DFT results

Zr2RhPt3Si4 (P-4m2) was studied in r²SCAN, where its D(E_F) with spin-orbit interaction equals 0.24 per eV per atom and its spin-orbit-corrected cohesive energy E_coh equals 6.07 eV atom⁻¹.
Ag7Au4Sb (C2/m) was studied in r²SCAN, where its average Bader charge of Ag equals 0.15 e, its average Bader charge of Au equals -0.32 e and its average Bader charge of Sb equals 0.24 e.
Y3Ni3Ga8 (Cm) was studied in r²SCAN, where its (ρλ)_max (worst transport axis) equals 33.7 ×10⁻¹⁶ Ω m².
Within r²SCAN+rVV10, ordered BaSe1.5S0.5 (P1) is found to have a shear modulus of 13.1 GPa, a tensile modulus of 35.1 GPa, a lateral contraction ratio ν of 0.34, a ρ of 4.69 g/cm^3, a modulus of hydrostatic compression of 35.8 GPa and an elastic anisotropy index Aᵁ of 1.1.
Sc4Pt5Al (P4/mmm) was studied in r²SCAN, where its elastic constant C11 equals 200 GPa, its elastic constant C12 equals 138 GPa, its elastic constant C13 equals 130 GPa, its elastic constant C33 equals 235 GPa, its elastic constant C44 equals 58.3 GPa and its elastic constant C66 equals 63.7 GPa.
Electrons in alpha-PbF2 (Pnma) was studied in HSE06 + spin-orbit coupling, where its Seebeck coefficient α for a doping density of 1e+18/cm³ at room temperature equals -522 uV/K, its Seebeck coefficient α for a doping density of 1e+19/cm³ at room temperature equals -328 uV/K, its Seebeck coefficient α for a doping density of 1e+20/cm³ at room temperature equals -170 uV/K and its Seebeck coefficient α for a doping density of 1e+21/cm³ at room temperature equals -85 uV/K.
Within r²SCAN, La3Ag4Si4 (Immm) is found to have an elastic constant C11 of 156 GPa, an elastic constant C12 of 63.5 GPa, an elastic constant C13 of 49.4 GPa, an elastic constant C22 of 140 GPa, an elastic constant C23 of 45.6 GPa and an elastic constant C33 of 167 GPa.
Within r²SCAN, Na3Ca2BiO6 (Fddd) (evaluated at temperature T = 300 K) is found to have a cubic anharmonic force as a percentage of the harmonic force at classical thermal displacements of 18, a four-phonon share of heat-carrying phonon scattering in per cent of 11 and a wave-like tunneling share of κ_L in percent of 10.
An oxygen-on-selenium substitution (OSe) in GaSe2 (P1) (1a position with (x, y, z) = (0.84, 0.42, 0.97)) was studied in r²SCAN+rVV10 with HSE06 band edges, where its zero-phonon energy for hole capture at a centre of charge -1 equals 1.23 eV, its Franck-Condon shift d_FC for capture of a hole by a center of charge -1 equals 0.38 eV, its mean phonon energy ħω for hole capture at q = -1 equals 23 meV, its lower bound on the HR factor for hole capture at charge -1 equals 16.7, its crossing-point barrier for nonradiative multiphonon hole capture by the center in charge state -1 equals 0.47 eV and its luminescence peak if a centre of charge -1 captures a hole radiatively equals 0.85 eV.
Within r²SCAN+rVV10, C14H21NO2S (P1) is found to have a hull distance of 135 meV per atom, a cohesive energy of 4.56 eV atom⁻¹ and a ρ of 1.31 g/cm^3.
CsReF8 (P4/nmm) was studied in r²SCAN, where its B/G ratio equals 2.79, its longitudinal speed of sound equals 2.19 km/s, its speed of sound (transverse waves) equals 1.08 km/s, its Debye velocity equals 1.21 km/s, its T_D equals 144 K and its glass limit of κ_lat equals 0.38 W/m·K.
Within r²SCAN+U, CuFeF6 (Fm-3m) is found to have a hull distance of 21 meV per atom and a ρ of 3.57 g/cm^3.
Within r²SCAN+rVV10, Sb2Se3 (C2/m) is found to have an averaged Sb self-IFC of 93 N/m and an averaged Se self-IFC of 77 N/m.
Within GGA-PBEsol, a neutral hafnium self-interstitial (Hf(i)) in HfAuAl (F-43m) (vs. pure elements, 48 atoms/cell) (remark: doubtful) is found to have a ΔE_f of 1.98 eV.
Ta6Mo5Cr (Immm) was studied in r²SCAN, where its number of electrons in occupied 5d states per Ta atom equals 3.9, its occupied Ta 5d band centre relative to E_F equals -2.16 eV, its number of electrons in occupied 4d states per Mo atom equals 5.4, its occupied Mo 4d band centre relative to E_F equals -2.06 eV, its number of electrons in occupied 3d states per Cr atom equals 5.0 and its occupied Cr 3d band centre relative to E_F equals -2.02 eV.
amorphous Ta78Ti17Si5 oxide was studied in r²SCAN with HSE06's shift (remark: a learned potential made the glass), where its theoretical E_Tauc equals 4.401 eV and its optical constant n at 633 nm equals 2.122.
Within HSE, ordered PbSe0.5Te0.5 (Pmn2_1) is found to have a theoretical electronic band gap of 0.89 eV. Measurements on PbSe0.5Te0.5 (alloy, Fm-3m) find a band gap of 0.3 eV (300 K, optical gap).
Within optB88-vdW, a nanosheet of HfTeSe4 (C2/m) (2 monolayers) is found to have a CBM depth below vacuum of 4.93 eV.
Zn (R-3m) was studied in r²SCAN, where its Fermi-level density of states equals 0.19 per eV per atom.
Within r²SCAN, Li2EuGeO2S2 (C2) is found to have an average Bader volume per Li atom of 3.5 Å3, an average Bader volume per Eu atom of 20.3 Å3, an average Bader volume per Ge atom of 10.2 Å3, an average Bader volume per O atom of 17.6 Å3 and an average Bader volume per S atom of 30.0 Å3.
a-Si0.85Y0.15O1.261N0.443 was studied in HSE (remark: a learned potential made the glass), where its theoretical E_g (with band tails) equals 4.661 eV.
MnO (Fm-3m) (temperature: 300) was studied in PET-OMat, anharmonic (SCPH), on a structure that the potential relaxed and DFT didn't, where its degree of anharmonicity σ at room temperature from SCPH with a machine-learning interatomic potential, neglecting zero-point vibrations equals 0.25.
KTlPbS2 (C2/m) was studied in r²SCAN+rVV10 shifted to the HSE06 gap, where its n(589 nm) at 5° from c equals 3.03, its refractive index for 589 nm light polarised parallel to the b-axis equals 3.18 and its index of refraction at 589 nm approximately perpendicular to the bc-plane equals 3.18.
ordered InTe0.5Se0.5 (P-6m2) was studied in optPBE-vdW (remark: without LO-TO splitting), where its ω_max(Γ) equals 199 cm-1.
Hf4ZrN6 (Cmcm) was studied in r²SCAN, where its bare Drude plasma energy equals 3.54 eV, its minimum unscreened plasma energy over polarizations equals 2.60 eV, its lowest plasmon energy ħω_pl equals 15.16 eV, its absorptance averaged over the solar spectrum in the opaque limit equals 58 %, its fraction of daylight transmitted by a 10-nm-thick film equals 73 % and its hyperbolic spectral bandwidth Δ(ħω) equals 0.28 eV.
Within HSE, CaMg3Se4 (Cm) (at 1 GPa) is found to have an average volume per atom of 25.9 Å^3/atom.
121Sb Mössbauer spectroscopy of Er5Sb3 (P6_3/mcm) was studied in r²SCAN+rVV10, where its Sb Mössbauer shift δ (w.r.t. InSb) equals 1.75 mm/s, its e²qQ for Sb equals -2.86 mm/s, its V_zz at the Sb nucleus equals 6.52 ×10²¹ V/m² and its η_Q(Sb) equals 0.17.
a-Si32As24Se44 was studied in r²SCAN+rVV10 (remark: a learned potential made the glass), where its harmonic heat capacity at 500 K equals 0.387 J/(g K) and its harmonic heat capacity at 600 K equals 0.392 J/(g K).
C2HgN2O2 (Cmce) (P = 4.5 GPa) was studied in HSE06+BSE, where its binding energy of the first direct exciton equals 1.157 eV and its real part of the complex refractive index at 589 nm with excitonic effects equals 2.037.
Within r²SCAN, Co2Pt2GeSi (P4mm) is found to have a bare Drude plasma energy of 3.36 eV, a minimum unscreened plasma energy over polarizations of 2.96 eV, a lowest plasmon energy ħω_pl of 20.22 eV, an absorptance averaged over the solar spectrum in the opaque limit of 47 %, a fraction of daylight transmitted by a 10-nm-thick film of 22 % and a hyperbolic spectral bandwidth Δ(ħω) of 0.00 eV.
Valence-band holes in LiMg2RuH7 (P6_3/mmc) was studied in r²SCAN + spin-orbit coupling (remark: The holes are so heavy that they may hop rather than move in bands, which the calculation assumes), where its maximum power factor divided by relaxation time at room temperature equals 12 ×10¹⁰ W/(m K² s), its maximum power factor divided by relaxation time at 600 K equals 15 ×10¹⁰ W/(m K² s) and its maximum power factor divided by relaxation time at 900 K equals 16 ×10¹⁰ W/(m K² s).
Within HSE, InGa2Sb3(010) surface (Cmc2_1) (film thickness 11.4 Å) is found to have a mean nearest-neighbour (NN) spacing of 2.664 Å, a height difference between the highest and lowest nuclei in the film of 9.832 Å and a min. internuclear distance of 2.573 Å.